When triclinic C15H13MnNO5 (No. 2) is calculated with r2SCAN+rVV10, the mean atomic volume is 9.8 Å3/atom. We ran PET-OMat-S (machine-learned potential) on rhombohedral SnCdAsSb (No. 160) and found that its mean atomic volume is 33.0 Å3/atom. We ran PET-OMAD-S (machine-learned potential) on trigonal AlYN2 (No. 156) (-1.5% (10-10) biaxial strain) and found that its mean atomic volume is 13.9 Å3/atom. We ran PET-MAD-S 1.6 (machine-learned potential) on orthorhombic Sn2Au (No. 58) (remark: doubtful: it relaxed to a cell whose proportions differ from the given one's by over 8%) and found that its mean atomic volume is 25.7 Å3/atom. When Sn2Au (Pbca) is measured, the volume is 23.88 Å³/atom (diffraction). We ran r2SCAN meta-GGA on VFe5S8 (Pm) (-1.6% biaxial strain in the (001) plane) and found that its mean atomic volume is 15.2 Å3/atom. When ZnTe (P6422) is calculated with WC, the mean atomic volume is 24.9 Å3/atom. As measured, ZnTe (F-43m) has a volume of 28.08 Å³/atom (diffraction). We ran r2SCAN+U+rVV10 on monoclinic W18O49 (No. 10) and found that its mean atomic volume is 13.2 Å3/atom. As measured, it has a volume of 13.13 Å³/atom (diffraction). We ran r2SCAN+D3(BJ) on RbAsH6 (Pmmm) (at 2.5 GPa) and found that its mean atomic volume is 12.0 Å3/atom.